BaCuSeF in P4/nmm, r²SCAN-relaxed geometry
functional: PBE0
calculated band-gap energy: 3.24 eV
measured: band gap = 3.0 eV (optical measurement)

KGaSnS4 in I-4
functional: hybrid DFT (HSE06)
calculated band-gap energy: 3.56 eV
measured: KGaSnS4 (cubic, Pa-3): band gap = 2.1 eV

LiZnPO4 in Cc
functional: r2SCAN+D4
calculated band-gap energy: 5.03 eV

Sc2BiAs in R-3m
functional: hybrid DFT (HSE06)
calculated band-gap energy: 0.00 eV

Ba2LaMoO6 in P2_1/c
functional: hybrid DFT (HSE06)
calculated band-gap energy: 1.24 eV

LaTaO4 in I4_1/amd
functional: SCAN
calculated band-gap energy: 4.94 eV

Tl3La2AcTe6 in C2/m
functional: hybrid DFT (HSE06)
calculated band-gap energy: 1.45 eV

Al2Te2ClBr in Cm
functional: MS-PBEl
calculated band-gap energy: 2.63 eV

spinel ZnGa2O4 in Fd-3m
functional: DD-RSH-CAM with spin-orbit coupling
calculated band-gap energy: 5.91 eV

La2TbScO6 in P2_1/m, spin-unpolarized
functional: r2SCAN+U
remark: 4f levels left out
calculated band-gap energy: 4.59 eV

Cd3Hg2Se5 in I-4m2
functional: r2SCAN+SOC
calculated band-gap energy: 0.18 eV

Ba2PbTeO6 in C2/m
functional: DD-r2SCANH with spin-orbit coupling
calculated band-gap energy: 3.70 eV

InGa5As6 in P31m, uniaxially strained by -1.5% along [11-20]
functional: DD-RSH-CAM
calculated band-gap energy: 1.05 eV

NiSb3(PO4)6 in R3
functional: hybrid DFT (HSE06)
calculated band-gap energy: 2.48 eV

(001)-oriented NaCdAs surface in Pnma, 16.0 Å slab
functional: hybrid DFT (HSE06)
calculated band-gap energy: 0.40 eV

Pd4GeAs in Pnma
functional: hybrid DFT (HSE06)
calculated band-gap energy: 0.00 eV